Simulation summary

r2SCAN+SOC gives Ca2ScInO5 [Cmc21] a bandgap (r2SCAN, SOC included) of 3.40 eV.

r2SCAN+SOC predicts that LiTlBi2O6 [R3] has a bandgap (r2SCAN, SOC included) of 1.06 eV.

r2SCAN+SOC gives BaTc₂O₈ [No. 12] a bandgap (r2SCAN, SOC included) of 3.55 eV.

r2SCAN+SOC predicts that CaCdCl₄ [No. 10] has a bandgap (r2SCAN, SOC included) of 4.48 eV.

r2SCAN+SOC predicts that Tl4OsO5 [I4] has a bandgap (r2SCAN, SOC included) of 0.49 eV.

r2SCAN+SOC gives Hf₂ON₂ [No. 1] a bandgap (r2SCAN, SOC included) of 2.45 eV.

As measured, SrS2 (C2/c) has a band gap of 2.47 eV (nanostructure, diffuse reflectance). r2SCAN+SOC predicts that strontium disulfide [No. 71] has a bandgap (r2SCAN, SOC included) of 0.85 eV.

r2SCAN+SOC predicts that BaNb₈O₁₄ [No. 55] has a bandgap (r2SCAN, SOC included) of 0.33 eV.

r2SCAN+SOC predicts that KSr₂SbBr₈ [No. 10] has a bandgap (r2SCAN, SOC included) of 2.70 eV.

r2SCAN+SOC gives Y₃ScO₄Br₄ [No. 38] a bandgap (r2SCAN, SOC included) of 4.11 eV.

r2SCAN+SOC gives KHgBr₂Cl [No. 11] a bandgap (r2SCAN, SOC included) of 2.60 eV.

r2SCAN+SOC predicts that RbPdF5 [Imma] has a bandgap (r2SCAN, SOC included) of 0.47 eV.